Simulation summary

When the tantalum niobium oxide TaNbO₅ (space group P2₁/c, monoclinic) is calculated with DFT (r2SCAN), the cohesive energy with SOC is 6.91 eV per atom. We ran r²SCAN+U and HSE06 on the iron tantalum molybdenum oxide FeTaMoO₆ (space group P4₂nm, tetragonal) and found that its maximum longitudinal piezoelectric modulus e is 0.67 C m⁻², its maximum longitudinal piezoelectric coefficient d_33* is 5.0 pC/N, its highest piezoelectric d constant for shear deformation is 11.9 pC/N, its abs(d_h) is 1.0 pC/N, its maximum longitudinal piezoelectric voltage coefficient is 16.2 mV m/N and its highest electromechanical coupling constant K² (thickness mode) is 0.4 %. We ran DFT (r2SCAN) on CuGeAsS (space group R3m, rhombohedral) (at 300 K) and found that its ω at 50% κ_ph accumulation (100 nm grains) is 71 cm⁻¹ and its ω at 90% κ_ph accumulation (100 nm grains) is 117 cm⁻¹. When the radium hafnium nitride Ra₃Hf₈N₁₂ (space group P3̄m1, trigonal) is calculated with DFT (r2SCAN), the shear modulus G is 98 GPa and the Young's modulus is 242 GPa. We ran DFT (r2SCAN) on Ca₅Au₂ intermetallic (space group C2/c, monoclinic) and found that its density of states at the Fermi level with spin-orbit coupling is 0.80 per eV per atom. When SrAu (space group P21/m) is calculated with DFT (r2SCAN), the density of states at the Fermi level with spin-orbit coupling is 0.51 per eV per atom. We ran DFT (r2SCAN) on Y₆Cu₅Ga intermetallic (space group Cmmm, orthorhombic) and found that its electric field gradient V_zz at Ga is -1.40 ×10²¹ V/m², its quadrupole asymmetry parameter for gallium is 0.47, its Ga NQCC (absolute value) is 5.81 MHz and its highest NQR transition frequency for Ga is 3.01 MHz. We ran DFT (r2SCAN) on BaTcO4 (space group I41/a) and found that its average spin moment per Tc atom including induced moments is 1 μB. We ran DFT (r2SCAN) on ordered Sr₀.₅Ca₂.₅Mg (space group Immm, orthorhombic) and found that its bulk modulus B_0 is 19 GPa. We ran r²SCAN+rVV10 on a (103)-oriented surface of germanium monosulfide (GeS) (space group Pmma, orthorhombic) (S-terminated, with Ge beneath) and found that its WF is 5.21 eV. In experiments on GeS (Pnma), the work function is 5.32 eV (photoemission). When AgSbSCl₂ (space group Cmcm, orthorhombic) is calculated with r²SCAN+rVV10 shifted to the HSE06 gap, the refractive index along the a axis at 589 nm is 2.82, the b-axis refractive index at 589 nm is 2.71 and the index of refraction for c-polarized light (589 nm) is 2.75. When MoFe₆Al₅ intermetallic (space group Cmmm, orthorhombic) is calculated with DFT (r2SCAN), the average volume of molybdenum atoms by Bader partitioning is 14.9 Å^3, the average volume of iron atoms by Bader partitioning is 16.7 Å^3 and the average volume of aluminum atoms by Bader partitioning is 6.8 Å^3. When a nitrogen dopant on an antimony site (NSb) in zirconium platinum gallium antimonide Zr₂Pt₂GaSb (space group I4̄2d, tetragonal) (in the growth that favours it most) is calculated with r²SCAN with HSE06 band edges, the formation energy at the VBM for charge state 0 is 5.34 eV, the formation energy at the VBM for charge state -1 is 6.11 eV, the formation energy at the VBM for charge state -2 is 7.20 eV, the formation energy at the VBM for charge state -3 is 8.37 eV and the formation energy at the VBM for charge state -4 is 9.72 eV. We ran r²SCAN+U on Rb4Fe2O5 (space group C2/c) (at 300 K) and found that its phonon frequency below which 50% of the heat is carried is 34 cm⁻¹ and its phonon frequency below which 90% of the heat is carried is 307 cm⁻¹. When YScCu2Sn2 (space group P3m1) is calculated with DFT (r2SCAN), the plasma frequency ω_p is 1.98 eV, the root-mean-square Fermi velocity is 4.68 ×10⁵ m/s, the bulk resistivity × electron mean free path is 65.0 ×10⁻¹⁶ Ω m², the smallest intraband plasma frequency is 1.33 eV, the ω_p,max is 2.23 eV and the figure of merit ρλ along the optimal transport axis is 52.6 ×10⁻¹⁶ Ω m². We ran r²SCAN with HSE06 band edges on a titanium dopant on a tantalum site (TiTa) in B-tantalum pentoxide and found that its number of unpaired electrons per defect of charge 0 is 1, its number of unpaired electrons per defect of charge -1 is 0.00 and its number of unpaired electrons per defect of charge -2 is 1.